Simulation summary

1. tetragonal CdSiAs2(110)/tetragonal AlGaAs2(100) [zincblende (110)] interface: r²SCAN+rVV10 work of separation 1.66 J/m², shortest distance across 2.40 Å, interface dipole -0.05 eV
2. CaCuSb [P63/mmc], H interstitial defect: r²SCAN with HSE06 band edges transition level above valence band (0/-1) 0.01 eV, transition level below conduction band (0/-1) 0.29 eV
3. hexagonal BaBr2 [P-62m], -1.5% uniaxial strain along [1-100]: r²SCAN static permittivity 12
4. Bi6MgO8(SO4)2 [C2], O interstitial, optimal growth conditions for forming the defect: r²SCAN with HSE06 band edges (remark: further charges may be stable) formation energy with Fermi level in mid gap 2.45 eV
5. C13H13Cl4N2OSb [P-1]: r²SCAN+rVV10 electrons per atom (filled shells, Sb 5p) 1.6, band centre from the valence band top (filled shells, Sb 5p) -3.53 eV, electrons per atom (filled shells, C 2p) 2.8, band centre from the valence band top (filled shells, C 2p) -5.01 eV, electrons per atom (filled shells, O 2p) 4.9, band centre from the valence band top (filled shells, O 2p) -3.79 eV
6. Ni4Cu5 [I4/mmm]: r²SCAN site moments (Ni) 0.46 μB
7. B2 NiAl: PET-MAD, Reuss's bound at 300 K, on a structure that the potential relaxed and DFT didn't bulk modulus 135 GPa [experimental value: bulk modulus = 158 GPa]
8. MoO3 [Pc]: r²SCAN + spin-orbit coupling valence spin splitting 0.00 meV, conduction spin splitting 0.00 meV, conduction spin splitting coefficient α 0.09 eV Å